First-principles data

crystal & space group & functional & calculated E_g (G0W0) [eV] & experiment \\
\hline
monoclinic Cd₂Sb₃Br & C2/c, no. 15 & G₀W₀@r²SCAN & 1.44 & - \\
HgAs2 & P-3m1 & G₀W₀@r²SCAN & 0.98 & - \\
monoclinic MgTeO₄ & P2₁/c, no. 14 & G₀W₀@r²SCAN & 4.19 & - \\
β-bismuth orthotantalate & - & G₀W₀@r²SCAN & 4.39 & band gap 2.77 eV (powder, UV-visible diffuse reflectance) \\